We ran r2SCAN on Ac2CrO6 (space group C2/c) and found that its number of electrons in occupied 2p states per O atom is 4.7 and its O 2p-band center vs. VBM (occupied states) is -2.31 eV.
We ran r2SCAN on triclinic Na5Bi(P2O7)2 (space group #2) and found that its calculated smallest direct band-gap energy Eg,dir is 5.12 eV and its bandgap calculated with spin–orbit coupling (SOC) is 4.24 eV.
We ran r2SCAN on La3Zn2Al9 (space group Immm) and found that its shear modulus μ is 53.7 GPa, its elastic modulus is 130 GPa, its Poisson's coefficient ν is 0.21, its density ρ is 4.53 g cm⁻³, its bulk modulus under hydrostatic loading is 73.9 GPa and its universal elastic anisotropy (AU) is 0.29.
We ran r2SCAN on orthorhombic Sr2FeCuSn4 (space group #38) and found that its number of electrons in occupied 3d states per Fe atom is 6.7, its EF-referenced center of mass of the occupied Fe 3d partial DOS is -2.62 eV, its number of electrons in occupied 3d states per Cu atom is 9.8, its EF-referenced center of mass of the occupied Cu 3d partial DOS is -3.21 eV, its number of electrons in occupied 5s states per Sn atom is 1.5 and its EF-referenced center of mass of the occupied Sn 5s partial DOS is -7.45 eV.
When GaCrSnO6 (space group P42nm) is calculated with r²SCAN+U, the bulk modulus B0 is 209 GPa.
When tetragonal KTlBr2 (space group #123) is calculated with r²SCAN+rVV10, the convex hull distance ΔE_hull is 14 meV per atom, the atomisation energy per atom is 3.01 eV/atom, the density ρ is 4.72 g cm⁻³ and the heat of formation with spin-orbit effects included is -1.410 eV/atom.
When pyrochlore Mn2In2O7 is calculated with r²SCAN+U, the convex hull distance ΔE_hull is 0.0 meV per atom and the density ρ is 6.50 g cm⁻³.
In experiments on CB4Cl6O (R3m) at ambient pressure, a = 11.15, c = 7.586 Å (292 K, diffraction). When rhombohedral CB4Cl6O (space group #160) (at p = 0.5 GPa) is calculated with HSE06+D3, the unit cell dimension a is 10.97 Å, the lattice constant c is 7.436 Å, the density ρ is 1.824 g cm⁻³, the average nearest-neighbor distance is 1.611 Å, the shortest B–neighbor distance in the first coordination shell is 1.501 Å and the longest B bond length in the first coordination shell is 1.747 Å.
When free carriers (electrons) in monoclinic Y2ZnPtO6 (space group #14) is calculated with HSE06+SOC, the maximum power factor divided by relaxation time at room temperature is 11 ×10¹⁰ W/(m K² s), the maximum power factor divided by relaxation time at 600 K is 29 ×10¹⁰ W/(m K² s) and the maximum power factor divided by relaxation time at 900 K is 41 ×10¹⁰ W/(m K² s).
We ran r2SCAN on cubic Nb6PdPt (space group #200) and found that its EFG Vzz (Nb) is 8.63 ×10²¹ V/m², its niobium electric field gradient (EFG) asymmetry parameter is 0.17, its absolute value of the nuclear quadrupole coupling constant of niobium is 66.8 MHz, its highest ν_NQR(Nb) is 11.1 MHz, its EFG Vzz (Pd) is 0.00 ×10²¹ V/m² and its EFG Vzz (Pt) is 0.00 ×10²¹ V/m².
When MnCl3 (space group C2/c) is calculated with r²SCAN+U+rVV10 shifted to the HSE06 gap, the zero-frequency electronic refractive index is 2.10, the ε∞ is 4.42, the RI at 589 nm is 2.36, the Δn(λ → ∞) is 0.485, the birefringence at 589 nm is 0.763 and the optical absorption edge at 1 μm⁻¹ (direct transitions only) is 2.23 eV.
We ran r2SCAN on tetragonal Cd3BeS4 (space group #121) (300 K) and found that its lattice thermal conductivity along the a axis is 6.7 W m⁻¹ K⁻¹, its lattice thermal conductivity along the b axis is 6.7 W m⁻¹ K⁻¹ and its c-axis phonon thermal conductivity kph is 5.9 W m⁻¹ K⁻¹.
When monoclinic MnPd2 (space group #12) is calculated with r2SCAN, the bulk modulus B0 is 152 GPa.
When free carriers (electrons) in orthorhombic Tb2SnS5 (space group #55) is calculated with r²SCAN+SOC (remark: The undoped crystal's own electrons and holes change the coefficient by 10 μV/K or more up to 10¹⁸ per cm³ at 600 K and up to 10¹⁹ at 900 K, and the second set's often at heavier doping and lower temperature too. Those values hang on the gap, and on giving electrons and holes the same relaxation time. r2SCAN usually makes a gap too narrow. In the DFT code and without spin-orbit coupling, HSE06 gives these bands a gap of 0.93 eV), the peak thermoelectric power factor per relaxation time at room temperature for a thermopower magnitude of 100 μV/K or more is 2.2 ×10¹⁰ W/(m K² s) and the peak thermoelectric power factor per relaxation time at 600 K for a thermopower magnitude of 100 μV/K or more is 10 ×10¹⁰ W/(m K² s).
We ran r²SCAN+rVV10 on monoclinic BiPdCl6 (space group #12) and found that its hole mass 12° off the ab-plane normal is 0.60 m₀ and its hole mass along the b-axis is 0.84 m₀.
When rhombohedral Cd5S4Se (space group #160) (at p = 4 GPa) is calculated with BLYP, the calculated lowest direct band-gap energy E_dir is 0.824 eV.
We ran r2SCAN on monoclinic LaBiO3 (space group #15) and found that its calculated min. direct gap (incl. SOC) is 3.44 eV.
When monoclinic YScAl4N6 (space group #6) (uniaxial strain ε = -1.2% along [001]) is calculated with MACE-MPA-0 (machine-learned potential), the cell volume per atom is 10.5 Å^3/atom.
When trigonal Ba3Lu2WO9 (space group #164) is calculated with HSE06, the calculated band-gap energy is 3.84 eV.
We ran r2SCAN on Pr3Si2 (space group P4/mbm) and found that its average energy of a set of vacancies is 1.26 eV.
We ran r2SCAN on tetragonal Hg3SSe2 (space group #119) (remark: without LO-TO splitting) and found that its highest-frequency Γ mode without LO–TO splitting is 227 cm⁻¹.
When SiSn (space group P-6m2) (+2% biaxial strain in the (0001) plane, other dimensions held) is calculated with GFN1-xTB (tight binding), the total energy per atom referenced to zero strain is 9.432 meV per atom and the average in-plane stress (σxx + σyy)/2 (tensile > 0) is 2.633 GPa.
We ran r²SCAN with HSE06 band edges on a Si vacancy in monoclinic K6Si2O7 (space group #14) and found that its number of unpaired electrons (q = +2) is 0.00, its number of unpaired electrons (q = +1) is 1, its number of unpaired electrons (q = 0) is 0.00, its number of unpaired electrons (q = -1) is 1, its number of unpaired electrons (q = -2) is 0.00 and its number of unpaired electrons (q = -3) is 1.
We ran r²SCAN+rVV10 on trigonal Li2SrSe2 (space group #164) and found that its shear modulus μ is 29 GPa and its elastic modulus is 70 GPa.
We ran r2SCAN on YPd9In2 (space group P4/mmm) and found that its resistivity × MFP, worst axis is 18.4 ×10⁻¹⁶ Ω m².
We ran r²SCAN+SOC on free carriers (electrons) in antiperovskite Dy3AlC (remark: The undoped crystal's own electrons and holes change the coefficient by 10 μV/K or more up to 10²⁰ per cm³ at 300 K, up to 10²⁰ at 600 K and up to 10²¹ at 900 K, and the second set's often at heavier doping and lower temperature too. Those values hang on the overlap, and on giving electrons and holes the same relaxation time. r2SCAN can close a real gap. In the DFT code and without spin-orbit coupling, HSE06 gives these bands no gap) and found that its S at carrier concentration 1e+18 cm⁻³ and T = 600 K is -21 μV K⁻¹, its S at carrier concentration 1e+19 cm⁻³ and T = 600 K is -23 μV K⁻¹, its S at carrier concentration 1e+20 cm⁻³ and T = 600 K is -43 μV K⁻¹ and its S at carrier concentration 1e+21 cm⁻³ and T = 600 K is -74 μV K⁻¹.
When cubic Mg3Ti2Al18 (space group #227) is calculated with r2SCAN, the calculated band-gap energy is 0.00 eV.
When orthorhombic TaZrC2 (space group #59) is calculated with PBEsol, the electron-phonon coupling strength λ is 0.529 and the average distance an electron travels between collisions at room temperature is 6.458 nm.
When CdCr2PaO8 (space group I-4m2) is calculated with r²SCAN+U, the cell volume per atom is 13.2 Å^3/atom.
When orthorhombic LiAg5Br2Cl4 (space group #38) is calculated with r²SCAN+rVV10, the distance between the nearest lithium and chlorine atoms is 2.34 Å, the distance between the nearest silver and chlorine atoms is 2.53 Å and the distance between the nearest silver and bromine atoms is 2.72 Å.
We ran r2SCAN on tetragonal Ba2PaZrO6 (space group #123) and found that its optical dielectric constant (real part, 633 nm) is 3.8 and its imaginary part of the relative permittivity at 633 nm is 0.23.
When triclinic Be3(BO3)(CO3)(OH) (space group #1) is calculated with a learned potential, Reuss's bound at 300 K, on a structure that the potential relaxed and DFT didn't, the Reuss-averaged bulk modulus BR at room temperature (ML potential) is 97.8 GPa.